First-principles data

r²SCAN+D3(BJ)-ATM run on Ba3SrGe2Se8 (space group Pm) (remark: doubtful: it includes the strain energy of another functional's geometry) finished: formation energy = -1.6 eV/atom
vdW-DF2 run on rhombohedral BaCu2Si (space group R3m, rhombohedral) (remark: doubtful: it includes the strain energy of another functional's geometry) finished: formation energy = -0.2 eV/atom
r2SCAN run on monoclinic silver hexathiohypodiphosphate (Ag2PS3) (space group P21/c, monoclinic) finished: formation energy = -0.3 eV/atom
PET-MAD-S 1.6 (machine-learned potential) run on CsIF2 (space group R-3m) finished: formation energy = -2.1 eV/atom
PBEsol run on Co4Mn2GaSi (space group P4/mmm), 1 + 1 superlattice finished: formation energy = -0.4 eV/atom
r2SCAN run on Fe6TlGe (space group P4/mmm) finished: formation energy = 0.2 eV/atom
BEEF-vdW run on orthorhombic Sr3Ca3Zn2 (space group Pmmm, orthorhombic) (remark: doubtful: it includes the strain energy of another functional's geometry) finished: formation energy = -0.1 eV/atom
PBEsol run on tetragonal Nb2Ag (space group P4/nmm, tetragonal) finished: formation energy = 0.1 eV/atom
LDA run on orthorhombic CsK2CdF5 (space group Immm, orthorhombic) (remark: doubtful: it includes the strain energy of another functional's geometry) finished: formation energy = -2.7 eV/atom
vdW-DF-cx run on monoclinic dithallium tritelluride (Tl2Te3) (space group Cc, monoclinic) finished: formation energy = -0.1 eV/atom [observed: Tl2Te3 (C2/c): formation enthalpy -90.2 kJ/mol, or -0.187 eV per atom (at 298 K, by electromotive force measurements)]
r²SCAN+D3(BJ)-ATM run on tetragonal Fr2PI4Br (space group I4mm, tetragonal) finished: formation energy = -1.2 eV/atom
r²SCAN+rVV10 run on triclinic C5H11N2O5P (space group P-1, triclinic) finished: formation energy = -0.8 eV/atom